* MoIrCo2 in P4/mmm: DFT-PBEsol bulk modulus K 311 GPa
* K2AgCuO4 in Amm2: r2SCAN+rVV10 bulk modulus K 40 GPa
* hexagonal LuBeSi in P63/mmc: DFT-PBE bulk modulus K 99 GPa
* trigonal NaLiNiF6 in P312: r2SCAN+U bulk modulus K 40 GPa
* tetragonal LiPN2 in I-42d: DFT-PBEsol bulk modulus K 138 GPa
* tetragonal La2CdSb4 in P-4m2: DFT-r2SCAN bulk modulus K 56 GPa
* wurtzite zinc sulfide in P63mc, biaxial ε_∥ = -2%, (11-20) plane: DFT-PBEsol bulk modulus K 87 GPa [experimental value: unstrained ZnS (P63mc): bulk modulus 76 GPa (single crystal)]
* Ta2RhAl5 in P4/mmm: DFT-r2SCAN bulk modulus K 156 GPa